Laboratory data

CaLi2 (hexagonal, P63/mmc, Z = 4, X-ray powder diffraction) by measurement -> cell volume 355 Å³
C8H10O (P-1, 38 atoms per cell, 100 K, diffraction) by measurement -> cell volume 329 Å³
FeP (Pna21, Z = 4, diffraction) by measurement -> cell volume 93 Å³
ZrSiO4 (zircon, I41/amd, 24 atoms per cell, natural, annealed 1 h at 1100 C in borate flux, X-ray powder diffraction) by measurement -> cell volume 262 Å³
CdSe (zincblende, F-43m, Z = 4, 298 K) by measurement -> cell volume 220 Å³
YOCl (PbFCl type, P4/nmm, 6 atoms per cell) by measurement -> cell volume 100 Å³
CaGa2O4 (P21/c, 56 atoms per cell, diffraction) by measurement -> cell volume 744 Å³
Cu3Mo2O9 (Pnma, Z = 4, diffraction) by measurement -> cell volume 770 Å³